Calculated properties

We ran DFT-r2SCAN on tetragonal intermetallic Mg2TaPt3 (P4/mmm, No. 123) and found that its basal-plane ρ_e-ph at 300 K is 10.52 μΩ cm, its e-ph resistivity at 300 K (I ∥ c) is 9.582 μΩ cm, its electron-phonon coupling constant λ is 0.373 and its electron mean free path at 300 K is 16.18 nm. We ran DFT-HSE06 on monoclinic SbO(AsO4) (C2/c, No. 15) and found that its calculated E_g^dir is 4.09 eV. When BaCaZnAs2 (Cmc21) is calculated with DFT-r2SCAN, the powder d_eff is 4.97 pm/V, the d_max for E(2ω) ∥ E(ω) is 9.15 pm/V and the Miller's ratio is 0.008 pm/V. When hole-type charge carriers in trigonal AgVTeO6 (P-31c, No. 163) is calculated with r2SCAN + SOC (remark: The undoped crystal's own electrons and holes change the coefficient by 10 μV/K or more up to 10¹⁹ per cm³ at 300 K, up to 10²⁰ at 600 K and up to 10²¹ at 900 K, and the second set's often at heavier doping and lower temperature too. Those values, of which some even have their sign reversed, hang on the gap, and on giving electrons and holes the same relaxation time. r2SCAN usually makes a gap too narrow. HSE06 gives these bands a gap of 1.08 eV), the maximum PF/τ at 300 K is 13 ×10¹⁰ W/(m K² s), the maximum PF/τ at 600 K is 22 ×10¹⁰ W/(m K² s) and the maximum PF/τ at 900 K is 17 ×10¹⁰ W/(m K² s). When rhombohedral Sb2Se2Te (R3m, No. 160) (applied [11-20]–[0001] shear of +2.4%) is calculated with r2SCAN+D3(BJ), the total energy per atom referenced to zero strain is 0.991 meV atom⁻¹ and the shearing stress (τ) is 0.456 GPa. We ran r2SCAN+rVV10 on monoclinic silver zirconium bromide (Ag3ZrBr7) (Cm, No. 8) and found that its calculated E_g^dir is 2.21 eV. We ran DFT-HSE06 on orthorhombic PtHBr (Ama2, No. 40) and found that its calculated E_g is 2.58 eV. We ran DFT-r2SCAN on rhombohedral silver manganese indium sulfide (AgMnIn4S8) (R3m, No. 160) and found that its Ag 4d projected DOS at the Fermi level (states/eV per Ag atom) is 0.16, its Mn 3d projected DOS at the Fermi level (states/eV per Mn atom) is 0.66, its In 5s projected DOS at the Fermi level (states/eV per In atom) is 0.005, its In 5p projected DOS at the Fermi level (states/eV per In atom) is 0.012 and its S 3p projected DOS at the Fermi level (states/eV per S atom) is 0.23. We ran r2SCAN+rVV10 with HSE06 band edges on Bi2Te2Se(0001)/hexagonal MoTe2(0001) and found that its electron barrier from MoTe2 into Bi2Te2Se is -0.975 eV. When Se0.62As0.26Ge0.06In0.06 glass is calculated with r2SCAN+rVV10 (remark: a learned potential made the glass), the density (d) is 4.552 g/cc, the Young's modulus of elasticity is 16.779 GPa, the average atomic coordination is 2.587, the mean bond length is 2.464 Å and the formation energy is -0.141 eV/atom. When hexagonal Ba3Sr3As4P2 (P-62m, No. 189) is calculated with r2SCAN+rVV10 and r2SCAN, the electron polaron coupling constant α is 0.897, the polaron binding energy for electrons is 21 meV, the polaron effective mass m*_p (electron) is 0.36 m₀, the hole Fröhlich coupling constant is 1.20, the polaron binding energy for holes is 28 meV and the hole polaron effective mass is 0.87 m₀. When orthorhombic intermetallic Sr3PtBi2 (Pnma, No. 62) is calculated with DFT-HSE06, the calculated E_g is 0.21 eV. We ran r2SCAN+rVV10 on amorphous Al40Si30Mg23P7 oxide (remark: a learned potential made the glass) and found that its harmonic specific heat at 100 K is 0.258 J/(g K), its harmonic specific heat at 150 K is 0.428 J/(g K), its harmonic specific heat at 200 K is 0.572 J/(g K), its harmonic specific heat at 250 K is 0.689 J/(g K), its harmonic specific heat at 300 K is 0.784 J/(g K) and its harmonic specific heat at 400 K is 0.920 J/(g K). We ran DFT-r2SCAN on monoclinic LaRhGeSi (P21/m, No. 11) and found that its principal EFG component V_zz at the Ge site is -10.1 ×10²¹ V/m², its asymmetry parameter of the electric field gradient at Ge is 0.64, its magnitude of e²qQ/h at the Ge site is 47.7 MHz, its highest NQR transition frequency for Ge is 7.68 MHz, its principal EFG component V_zz at the Si site is -2.73 ×10²¹ V/m² and its asymmetry parameter of the electric field gradient at Si is 0.44. We ran DFT-r2SCAN on A15 W3Si and found that its volume per atom is 14.8 Å3/atom. When C15H16N2O5S (P-1) is calculated with r2SCAN+rVV10, the energy separation between the two highest valence bands is 0.00 eV. We ran DFT-r2SCAN on orthorhombic intermetallic FePd3Pt2 (Cmmm, No. 65) and found that its unscreened Drude plasma energy is 5.75 eV, its lowest principal unscreened plasma frequency is 5.26 eV, its negative of the ratio of the real to the imaginary part of the permittivity at 633 nm is 0.61, its solar absorptance of an opaque sample is 27 %, its daylight transmittance of a 10 nm film is 16 % and its hyperbolic window width is 0.00 eV. When triclinic MgFeP2O7 (P-1, No. 2) is calculated with DFT-HSE06, the high-frequency dielectric constant is 2.78, the index of refraction (n) is 1.67, the Δn is 0.033, the normal-incidence reflectance below the band gap is 0.062 and the α_el is 10.8 Å³ per formula unit. We ran DFT-r2SCAN on tetragonal intermetallic MgCuGa5 (P4/mmm, No. 123) and found that its modulus of rigidity (G) is 9.2 GPa, its Young's modulus of elasticity is 26.3 GPa, its Poisson ratio is 0.44, its theoretical density is 6.07 g/cc, its bulk modulus is 69.1 GPa and its universal anisotropy factor A_U is 3.5. When trigonal Nb3PoAt7 (P3m1, No. 156) is calculated with r2SCAN+rVV10, the principal EFG component V_zz at the Nb site is -8.75 ×10²¹ V/m², the asymmetry parameter of the electric field gradient at Nb is 0.03, the magnitude of e²qQ/h at the Nb site is 67.7 MHz, the highest NQR transition frequency for Nb is 11.3 MHz, the principal EFG component V_zz at the Po site is -3.06 ×10²¹ V/m² and the asymmetry parameter of the electric field gradient at Po is 0.00. We ran r2SCAN+rVV10 on Cs2CaCe2Se6 (C2/m) and found that its pressure coefficient of the band gap dE_g/dP is 39.2 meV/GPa, its calculated change in band gap per unit volumetric strain is -1.10 eV, its calculated direct-gap volume deformation potential a_V is -1.11 eV and its bulk modulus is 28.0 GPa. We ran DFT-r2SCAN on monoclinic calcium copper arsenide (Ca2CuAs2) (C2/m, No. 12) and found that its heat of formation is -1.00 eV/atom. When Cs3GaP2 (P21/c) is calculated with r2SCAN + SOC, the spin splitting of the valence band is 0.00 meV, the α (VB spin splitting) is 0.00 eV Å, the spin splitting Δ_CB is 0.00 meV and the conduction-band spin-splitting coefficient α is 0.00 eV Å. When monoclinic barium gadolinium tantalum oxide (Ba2GdTaO6) (C2/m, No. 12) is calculated with r2SCAN + SOC, the spin-only magnetisation is 0.53 T. We ran DFT-r2SCAN on tetragonal intermetallic ScPd5Sn (P4/mmm, No. 123) and found that its ħω_p is 4.13 eV, its Fermi velocity v_F (rms) is 7.32 ×10⁵ m/s, its product of resistivity and mean free path is 22.1 ×10⁻¹⁶ Ω m², its minimum unscreened plasma frequency is 4.12 eV, its Drude plasma energy (maximum over directions) is 4.17 eV and its ρ × λ (best axis) is 21.4 ×10⁻¹⁶ Ω m². Measurements on the interface of Ge with AlAs find a valence band offset of 0.95 eV (in size, amorphous Ge deposited on AlAs(110), photoemission). We ran r2SCAN+rVV10 on F-43m AlAs(110) on Fd-3m Ge(110) and found that its hole barrier from AlAs into Ge is -1.17 eV. We ran r2SCAN+rVV10 on Cs2PuI2Br4 (I4/mmm) and found that its conduction-band effective mass is 26.00 m₀. When hexagonal intermetallic RuBe2 (P63/mmc, No. 194) is calculated with DFT-r2SCAN (remark: metallic, and in good metals electrons carry most of the heat), the electronic thermal conductivity from the Wiedemann–Franz law at 300 K is 18 W m⁻¹ K⁻¹, the B/G is 1.55, the speed of longitudinal sound waves is 7.51 km/s, the sound velocity v_T (shear mode) is 4.42 km/s, the mean sound velocity v_m is 4.90 km/s, the Debye temp. is 690 K and the minimum lattice thermal conductivity is 2.0 W m⁻¹ K⁻¹. In experiments on Mn3Al2Si3O12 (Ia-3d), a = 11.615 Å (261 K, diffraction). When spessartine (Mn3Al2Si3O12) is calculated with DFT-HSE06, the a-axis lattice constant is 11.613 Å. When cubic potassium lanthanum ruthenium oxide (K2LaRuO6) (Fm-3m, No. 225) is calculated with DFT-PBEsol, the volume per atom is 15.1 Å3/atom. When UNiAl (P-62m) is calculated with DFT-r2SCAN, the ħω_p is 1.63 eV, the Fermi velocity v_F (rms) is 1.91 ×10⁵ m/s, the product of resistivity and mean free path is 37.5 ×10⁻¹⁶ Ω m², the minimum unscreened plasma frequency is 1.30 eV, the Drude plasma energy (maximum over directions) is 2.15 eV and the ρ × λ (best axis) is 20.0 ×10⁻¹⁶ Ω m². We ran r2SCAN+U on monoclinic indium uranium bromide (InUBr5) (C2/c, No. 15) and found that its energy above the hull (EAH) is 102 meV atom⁻¹ and its theoretical density is 4.50 g/cc.